{"formula": "orthorhombic CsBiZnTe₃", "sg": "Cmcm, orthorhombic", "xc": "r2SCAN+rVV10", "remark": "without LO-TO splitting", "maximum zone-center phonon frequency (no LO-TO splitting) [1/cm]": 185}
{"formula": "Tl2SiF6", "sg": "Fm-3m", "xc": "DFT-r2SCAN", "ω_max [1/cm]": 765, "highest LO phonon frequency at Γ [1/cm]": 765, "average phonon frequency ⟨ω⟩ [1/cm]": 289, "Debye temperature ΘD based on the mean phonon frequency ⟨ω⟩ [K]": 554, "maximum phonon gap width Δω_max [1/cm]": 156, "ZPE [meV/atom]": 53.7}
{"formula": "monoclinic SnV₄O₁₂", "sg": "C2, monoclinic", "xc": "DFT-r2SCAN", "ΔE(VB1–VB2) [eV]": 0.03}
{"formula": "tetragonal Sc₂CuAu", "sg": "P4/mmm, tetragonal", "xc": "DFT-r2SCAN", "optical reflectivity R at 450 nm [%]": 28, "optical reflectivity R at 550 nm [%]": 35, "optical reflectivity R at 633 nm [%]": 49, "optical reflectivity R at 650 nm [%]": 50}
{"formula": "orthorhombic BaGe₂O₅ (barium digermanate)", "sg": "Cmce, orthorhombic", "case": "H in an interstitial position", "xc": "DD-RSH-CAM", "E(+/−) - E_VBM [eV]": 5.11, "E_CBM - E(+/−) [eV]": 0.40}
{"formula": "orthorhombic Zr₃MnSi₂", "sg": "Pnma, orthorhombic", "xc": "DFT-r2SCAN", "n(Zr 4d) per atom summed over filled states": 3.2, "EF-referenced center of mass of the occupied Zr 4d partial DOS [eV]": -2.00, "n(Mn 3d) per atom summed over filled states": 5.7, "EF-referenced center of mass of the occupied Mn 3d partial DOS [eV]": -2.66, "n(Si 3p) per atom summed over filled states": 3.1, "EF-referenced center of mass of the occupied Si 3p partial DOS [eV]": -3.05}
{"formula": "SrV4O8", "sg": "C2/m", "xc": "r2SCAN+U shifted to the HSE06 gap", "calculated absorption onset relative to the band gap [eV]": 0.00, "threshold energy for direct absorption of 10 per micrometer [eV]": 1.86, "direct absorption coefficient at 589 nm [per μm]": 12, "theoretical maximum power conversion efficiency of a 0.5 μm thick solar cell from direct absorption [%]": 27.9}
{"formula": "trigonal Ta₁₀Al₆B", "sg": "P-31m, trigonal", "xc": "DFT-r2SCAN", "remark": "metallic, and in good metals electrons carry most of the heat", "B/G": 1.83, "longitudinal speed of sound [km/s]": 5.26, "shear wave velocity [km/s]": 2.95, "Debye-averaged speed of sound [km/s]": 3.29, "Debye temperature [K]": 386, "κ_min [W/mK]": 0.97}
{"formula": "tetragonal Sr₂RhO₄ (distrontium rhodate)", "sg": "I4/mmm, tetragonal", "case": "(001) surface", "xc": "DFT-r2SCAN", "surface energy σ [J/m²]": 0.76}
{"formula": "orthorhombic Ga (gallium)", "sg": "Cmce, orthorhombic", "xc": "DFT-r2SCAN", "B0 [GPa]": 64, "observed": "bulk modulus 61.3 GPa"}
{"formula": "Fe3CoPt2", "sg": "P4/mmm", "xc": "MACE-MPA-0 (machine-learned potential)", "remark": "without LO-TO splitting", "maximum zone-center phonon frequency (no LO-TO splitting) [1/cm]": 244}
{"formula": "RuAl(111) (Pm-3m) with an YOF(0001) (R-3m) overlayer", "xc": "r2SCAN+rVV10", "remark": "an idealized interface; this method failed its lab check", "relaxed-ion inverse interface capacitance [m²/F]": 0.4, "relaxed-ion equivalent oxide thickness change ΔEOT [angstrom]": 0.1}
{"formula": "2H-zinc(II) selenide", "case": "-4.5% equibiaxial strain in (10-10)", "xc": "PET-OMAD-S (machine-learned potential)", "average volume per atom [Å^3/atom]": 21.2, "observed": "unstrained ZnSe (P63mc): volume 22.39 Å³/atom (diffraction)"}
{"formula": "AuGeSb", "sg": "P213", "xc": "PET-MAD-S 1.6 (machine-learned potential)", "remark": "without LO-TO splitting", "maximum zone-center phonon frequency (no LO-TO splitting) [1/cm]": 194}
{"formula": "monoclinic SrAgScSe₃", "sg": "P2₁/m, monoclinic", "xc": "HSE06 + SOC", "intrinsic Seebeck coefficient along the direction of highest electrical conductivity at 900 K [μV/K]": 36, "intrinsic Seebeck coefficient along the second most conductive axis at 900 K [μV/K]": -601, "Seebeck coefficient α without doping (third most conductive axis, T = 900 K) [μV/K]": 132}
{"formula": "monoclinic zinc tungstate", "case": "at the r²SCAN equilibrium geometry", "xc": "DFT-HSE06", "calculated energy band gap [eV]": 4.41}
{"formula": "orthorhombic Pt₃Sb₂", "sg": "Ibam, orthorhombic", "xc": "DFT-r2SCAN", "modulus of rigidity (G) [GPa]": 25.4, "tensile modulus [GPa]": 72.2, "negative ratio of transverse to axial strain": 0.42, "density [g/cm³]": 14.3, "inverse volume compressibility [GPa]": 149, "AU": 16}
{"formula": "hexagonal NaFeH₃", "sg": "P6₃/mmc, hexagonal", "case": "(11-20) surface, 10.0 Å thick film", "xc": "DFT-PBEsol", "vacuum work function [eV]": 3.32}
{"formula": "monoclinic BaV₂F₁₂", "sg": "C2, monoclinic", "xc": "r2SCAN + SOC", "spin-orbit-induced spin splitting in the valence band [meV]": 2, "CB spin splitting [meV]": 2}
{"formula": "SiC₂N₄(111) (Pn-3m) with a FePt(101) (P4/mmm) overlayer", "xc": "r2SCAN+rVV10", "shortest interatomic distance across the interface [angstrom]": 2.00}
{"formula": "tetragonal YPt₂Ag", "sg": "P4/mmm, tetragonal", "xc": "DFT-r2SCAN", "average volume per atom [Å^3/atom]": 17.9}
{"formula": "Mg2ScSbO6", "sg": "R3", "case": "neutral Sb vacancy, 40-atom cell, from the pure elements", "xc": "SevenNet-l3i5 (machine-learned potential)", "formation enthalpy [eV]": 12.05}
{"formula": "Ga4AlP3Sb2", "sg": "Imm2", "xc": "SG4", "remark": "doubtful: it includes the strain energy of another functional's geometry", "ΔHf [eV/atom]": -0.20}
{"formula": "orthorhombic MgSc₂O₄", "sg": "Pnma, orthorhombic", "xc": "DFT-r2SCAN", "net magnetization [Bohr magnetons per atom]": 0.00}